Ag (111)/KTaO$_{3}$ (110) (cubic perovskite type) interface; r²SCAN+rVV10 (remark: this method failed a lab check: a work of adhesion's change between two substrates); separation work 0.63 J/m2; work of adhesion (capped at twice the metal surface energy) 0.63 J/m2; contact angle 120 deg
La3CuGeS7 in P63, electrons; r²SCAN+SOC; maximum power factor divided by relaxation time at 300 K with a Seebeck coefficient magnitude of at least 100 μV/K 11 ×10¹⁰ W/(m K² s)
ZnNiHfO4 in Imma; r²SCAN+U; 2p-projected electron count per O site in the occupied bands 5.1; centroid of the occupied O 2p PDOS (E$_{VBM}$ = 0) -3.18 eV
Cu$_{2}$MgCa$_{3}$ in C2/m; DFT (r2SCAN); ε′(633 nm) -9.5; imaginary dielectric function ε$_{2}$(633 nm) 7.2
Cu$_{4}$P in I$\bar{4}$2m; DFT (r2SCAN); interband imaginary permittivity ε″ at 3 eV 17; interband imaginary permittivity ε″ at 5 eV 5.3
ScLa$_{2}$Si$_{2}$ in P4/mbm; DFT (r2SCAN); wavelength of the reflectance dip 740 nm; reflectance R(λ$_{dip}$) 47 %
Au$_{2}$Ti in I4/mmm, uniaxial strain ∥ [100]: +2.4%; DFT (PBEsol); lowest ω$_{opt}$(Γ) (< 0 if imaginary) 117.5 cm⁻¹
monoclinic potassium palladium uranium telluride K2Pd2UTe4 in C2/m; r²SCAN+rVV10; main component V$_{zz}$ of the EFG tensor at K -0.76 ×10²¹ V/m²; K-site field-gradient asymmetry parameter 0.45; magnitude of the K quadrupole coupling constant 1.11 MHz; highest-frequency K NQR line 0.572 MHz
Li3Sc3Ag3Al2Ga in Imm2, -1% biaxial strain in the (001) plane; r²SCAN+D3(BJ)-ATM; volume per atom 16 Å^3/atom
Y$_{3}$PO$_{3}$ in C2/m; DFT (r2SCAN); stiffness coefficient c$_{44}$ 28.7 GPa; stiffness coefficient c$_{55}$ 49.3 GPa; stiffness coefficient c$_{66}$ 28.9 GPa; stiffness coefficient c$_{15}$ -15.1 GPa; stiffness coefficient c$_{25}$ 7.0 GPa; stiffness coefficient c$_{35}$ 26.8 GPa
In$_{5}$Ti$_{2}$ in P4/mbm; DFT (r2SCAN); interband imaginary permittivity ε″ at 0.5 eV 41; interband imaginary permittivity ε″ at 0.75 eV 39; interband imaginary permittivity ε″ at 1 eV 43; interband imaginary permittivity ε″ at 1.25 eV 36; interband imaginary permittivity ε″ at 1.5 eV 29; interband imaginary permittivity ε″ at 2 eV 24
In$_{2}$Sc$_{4}$O$_{9}$ in P$\bar{3}$c1, Mg dopant on an In site ($\mathrm{Mg_{In}}$); r²SCAN with HSE06 band edges (remark: further charges may be stable); PL FWHM (300 K, electron capture, initial charge 0) 0.68 eV
C12H10CdCl2N2O6 in P21/c; r²SCAN+rVV10; main component V$_{zz}$ of the EFG tensor at N -7.40 ×10²¹ V/m²; N-site field-gradient asymmetry parameter 0.22; magnitude of the N quadrupole coupling constant 3.66 MHz; highest-frequency N NQR line 2.94 MHz; main component V$_{zz}$ of the EFG tensor at Cd 4.14 ×10²¹ V/m²; Cd-site field-gradient asymmetry parameter 0.57
Co$_{6}$Ti$_{5}$Zr in Cmmm; DFT (r2SCAN); magnetization M 0.5 μ_B/atom
InPtTi$_{2}$ in P4/mmm; DFT (r2SCAN); DOS at E$_{F}$ 0.56 per eV per atom
InS in Immm; hybrid DFT (HSE06); theoretical VBM–CBM gap 2.1 eV [lab value: InS (Pnnm): band gap 1.9 eV (single crystal, 300 K, optical measurements)]